According to PET-OMAD-S (machine-learned potential), HfS2 (space group Fd-3m, no. 227) has a longitudinal sound velocity vl (polycrystalline) of 3.712 km s⁻¹, a transverse wave speed cT in a polycrystalline solid of 2.198 km s⁻¹ and a Debye temperature from elastic constants of 258.3 K.
According to r²SCAN, aragonite (CaCO3) has a mean atomic volume of 11.2 Å^3/atom. As measured, it has a volume of 12.52 Å³/atom (diffraction).
At the r²SCAN level, Ba7Ag(BO3)6 (space group P-1) shows a 24 component of the elastic stiffness tensor in Voigt notation of 7.7 GPa, a 25 component of the elastic stiffness tensor in Voigt notation of 5.1 GPa, a 26 component of the elastic stiffness tensor in Voigt notation of 10.0 GPa, a 34 component of the elastic stiffness tensor in Voigt notation of 11.9 GPa, a 35 component of the elastic stiffness tensor in Voigt notation of 7.6 GPa and a 36 component of the elastic stiffness tensor in Voigt notation of -0.7 GPa.
At the r²SCAN level, GaCr5Se8 (space group F-43m, no. 216) (remark: metallic, and in good metals electrons carry most of the heat) shows a bulk/shear modulus ratio of 2.37, a longitudinal speed of sound of 4.71 km s⁻¹, a speed of sound (transverse waves) of 2.44 km s⁻¹, an average sound speed v_avg of 2.74 km s⁻¹, a Debye characteristic temperature of 294 K and a lower limit of lattice thermal conductivity of 0.69 W m-1 K-1.
According to r2SCAN+rVV10, Tl2CuHgBr6 (space group C2/m, no. 12) has a mh* along c of 1.9 mₑ, a hole mass along the b-axis of 3.3 mₑ and a mh* normal to the bc plane of 19 mₑ.
According to r2SCAN+rVV10, RbBa2PaS5 (space group Immm) has an average Bader charge of Rb of 0.86 e, an average Bader charge of Ba of 1.49 e, an average Bader charge of Pa of 2.33 e and an average Bader charge of S of -1.23 e.
At the r²SCAN level, Fe3ZnCd2 (space group P4/mmm, no. 123) shows a mean atomic volume of 14.9 Å^3/atom.
According to r2SCANh, ZnMoN2 (space group P6_3mc, no. 186) has an enthalpy of formation of -0.42 eV/atom.
At the HSE level, H on the O site (HO) in amorphous O0.7143Nb0.2857 (remark: this method failed its lab check; a learned potential made the glass; the carrier often lies away from the defect) shows a SD of the (+1/-1) level above EV over sites of 0.17 eV.
At the AM05 level, Rh3NiAl4 (space group P4/mmm) shows a mean atomic volume of 12.8 Å^3/atom.
According to r2SCAN+rVV10 with HSE06 band edges, N on the Te site (NTe) in ordered Sr0.25Ca0.75Te (space group Cmmm, no. 65) (site 4i at 0 0.25 0, in the growth that favours it most) has a formation energy at the VBM for charge state +1 of 2.57 eV, a formation energy at the VBM for charge state 0 of 2.87 eV and a formation energy at the VBM for charge state -1 of 3.33 eV.
At the r2SCAN+U level, VPO4·2H2O (space group P2_1/c, no. 14) shows a VB effective density of states at room temperature of 2.7e+20 cm⁻³, a splitting between the top valence band and the next same-spin band of 0.00 eV and an absolute VBM↑–VBM↓ separation of 1.92 eV.
According to r²SCAN, In5N2P2As (space group R3m, no. 160) (+2.4% biaxial strain in the (0001) plane) has a lowest zone-center optical phonon frequency (negative if imaginary) of 35.33 cm^-1.
According to HSE, the H interstitial (H_i) in 2H-MoS2 (space group P6_3/mmc, no. 194) has a (+1/0) defect level above the top of the valence band of 1.01 eV and a donor ionization energy (+1/0) of 0.45 eV.
According to r²SCAN, ordered Rb0.5Na0.5TlBr0.5Cl1.5 (space group Pm, no. 6) (remark: without LO-TO splitting) has an ω_max(Γ) of 161 cm^-1.
According to r²SCAN, LaPt3Al2 (space group P6/mmm, no. 191) has an enthalpy of formation of -1.19 eV/atom.